Simulation summary

| Crystal | Symmetry | Case | Functional | Result | experiment |
|---|---|---|---|---|---|
| Mo2Ti | I4/mmm, no. 139 | - | DFT (PBEsol) | density of states within about 0.2 eV of the Fermi level 0.763 states/eV per atom; mean Fermi velocity 4.996 10⁵ m/s; shear modulus (Hill average) 93.72 GPa; Young's modulus (Hill average) 244.8 GPa; elastic constant C11 411.3 GPa; elastic constant C12 105.8 GPa | - |
| manganic oxide | C2/c, no. 15 | - | r2SCAN+U | volume 10.4 Å³ per atom | Mn2O3 (Ia-3): volume 10.45 Å³/atom (diffraction) |
| CdCl4N2Zr2 | P6_3mc, no. 186 | - | r2SCAN+rVV10 | density 4.40 g/cm³; energy above competing phases 12 meV/atom; cohesive energy 5.05 eV/atom | - |
| periclase (magnesium monoxide) | - | - | derived from r2SCAN and from AFQMC on cohesion (with the RPA's size correction) | cohesive energy by AFQMC per volume 0.558 eV/Å³ | - |
| hexagonal close-packed rhenium | - | at 7.5 GPa | DFT (PBEsol) | resistivity from phonons at 300 K (in the basal plane) 12.77 μΩ cm; resistivity from phonons at 300 K (along c) 8.980 μΩ cm; electron-phonon coupling constant λ 0.633; electrons' mean free path at 300 K 5.996 nm | Re (P63/mmc) at ambient pressure: resistivity 17.5 μΩ cm (single crystal, in the basal plane, 275 K), electron–phonon coupling constant 0.46 (by McMillan's formula); Re (hcp, P63/mmc) at ambient pressure: resistivity 17.63 μΩ cm (single crystal, along c, 300 K) |
| Ca3Mn2O8Sr | P4mm, no. 99 | - | r2SCAN+U | largest atomic moment 2.49 μB; magnetisation 0.00 T; lead of parallel spins over the best other order -66 meV per magnetic atom | - |
| lanthanum sulfochloride | P4/nmm, no. 129 | - | HSE06@PBE | calculated smallest direct gap 4.603 eV | - |
| InBi5 | P-62m | - | DFT (PBE) | calculated band gap 0.00 eV | - |
| Li2SrSnS4 | I-42m | - | the RPA on the volume (on PBEsol's orbitals) | volume by the RPA 21.90 Å³ per atom | volume 21.94 Å³/atom (296 K, diffraction) |
| Ba3Cl8Sr | Pm-3m, no. 221 | - | PET-OMAD-S (machine-learned potential) | bulk modulus 33 GPa | - |
| GaGe2SbTe5 | P3m1, no. 156 | - | PBE+rVV10L | calculated band gap 0.00 eV | - |
| Zr3Ni4Ge2Te2 | I-42m | - | DFT (r2SCAN) | calculated least direct gap 0.72 eV | - |
| LaLiSb2 | P4/nmm, no. 129 | - | DFT (r2SCAN) | density 5.99 g/cm³; states at Fermi level 0.153 per eV per atom | - |
| GaAlSb2 | P3m1 | - | PET-OMAD-S (machine-learned potential) | mean lattice thermal conductivity at 300 K 25.67 W/(m K); lattice thermal conductivity across the c axis at 300 K 26.09 W/(m K); lattice thermal conductivity along the c axis at 300 K 24.82 W/(m K); mean lattice thermal conductivity at 300 K with a single isotope of each element 26.13 W/(m K) | - |
| AuCs5Sn4 | P-1, no. 2 | - | TASK | calculated excess of the least direct gap over the band gap in TASK 0.02 eV | - |
| GaN2Sc | P3m1, no. 156 | - | DFT (PBE) | calculated band gap 2.05 eV | - |
| Na2MnSnS4 | I-4 | - | DFT (r2SCAN) | density 2.84 g/cm³; energy above competing phases 17 meV/atom; cohesive energy 3.58 eV/atom | - |
| Ga3AlN4 | P-43m | -1% uniaxial strain along [111] | DFT (PBEsol) | static permittivity 9.8 | - |
| AgHg2Te2I | Cm | - | HSE06 with spin-orbit coupling | band gap with spin-orbit coupling in HSE06 0.41 eV; split-off energy of the valence edge in HSE06 0.767 eV; spin splitting at the valence edge in HSE06 12 meV; Rashba coefficient of the valence edge in HSE06 0.90 eV Å; share of Rashba's pattern in the valence edge's spins in HSE06 57 %; share of the valence edge's spins on one axis in HSE06 97 % | - |
| ilmenite sodium metaantimonate | R-3, no. 148 | +2.4% biaxial strain in the (0001) plane, other dimensions held | revPBE | energy relative to the unstrained cell 12.31 meV/atom; mean in-plane stress, positive in tension 5.378 GPa | - |
| sodium bismuth tetrafluoride | R-3m, no. 166 | - | hybrid DFT (HSE06) | calculated band gap 5.96 eV | - |
| CuScSn | F-43m, no. 216 | - | PET-OMAD-S (machine-learned potential) | volume 19.4 Å³ per atom | - |
| 2H-germanium | - | at 1.5 GPa | Tersoff (force field) | volume 22.2 Å³ per atom | Ge (Fd-3m) at ambient pressure: volume 22.63 Å³/atom (298 K, diffraction) |
| Ni2ScSi3 | I4/mmm, no. 139 | - | DFT (r2SCAN) | share of sunlight that a flat surface absorbs 46 %; plasmonic quality −ε1/ε2 at 633 nm 0.00; reflectance at 633 nm 51 %; transmittance of daylight through a film 10 nm thick 28 %; contrast of the reflectance between polarisations at 633 nm 12 points; mean ε2 of the transitions between bands from 800 to 2500 nm 28.5 | - |
| niobium(IV) oxychloride | Pmn2_1, no. 31 | - | DFT (r2SCAN) | calculated least direct gap 1.24 eV | - |
| B2GaInN4 | I-4, no. 82 | - | PET-OMAD-S (machine-learned potential) | lowest optical phonon at the zone centre (negative if imaginary) 193.4 cm⁻¹; mean lattice thermal conductivity at 300 K 32.65 W/(m K); lattice thermal conductivity across the c axis at 300 K 35.58 W/(m K); lattice thermal conductivity along the c axis at 300 K 26.81 W/(m K); mean lattice thermal conductivity at 300 K with a single isotope of each element 33.36 W/(m K) | - |
| AuCu3-type LaPd3 | - | - | WC | volume 18.1 Å³ per atom | volume 18.89 Å³/atom (diffraction) |
| LiRh2Si2 | P4/mbm, no. 127 | - | DFT (r2SCAN) | density 6.68 g/cm³; cohesive energy 5.14 eV/atom; states at Fermi level 0.21 per eV per atom | - |
| KTi2VO6 | P-1 | - | r2SCAN+rVV10 | bulk modulus 73 GPa | - |
| LiSbS2 | R-3m | - | DFT (PBE) | hole mass in the heaviest direction 1.10 mₑ; density-of-states mass of the holes 2.46 mₑ; holes' distance to the next band at their edge 1.47 eV; holes' least distance to the next band, among the states near their edge 1.31 eV; greatest mass of either carrier in any direction 3.61 mₑ | - |
| Al2InO12Sc5 | P1, no. 1 | - | DFT (r2SCAN) | density 4.37 g/cm³; energy above competing phases 12 meV/atom; cohesive energy 6.65 eV/atom | - |
| CuRhRuTa | P4mm, no. 99 | - | rev-vdW-DF2 | volume 14.3 Å³ per atom | - |